According to B3LYP, L12 In3Yb has a θ_Debye of 165 K.
In experiments on Nb3Ge (Pm-3n), the Debye temperature is 302 K (calorimetric, low-temperature specific heat). At the r2SCANh level, A15 niobium-germanium [Pm-3n] shows a θ_Debye of 346 K.
Experimentally, WC (P-6m2) has a Debye temperature of 621 K (calorimetric, per gram-atom basis, average or preferred value, low-temperature heat capacity). According to HSE06+D3, hexagonal tungsten carbide has a θ_Debye of 697 K.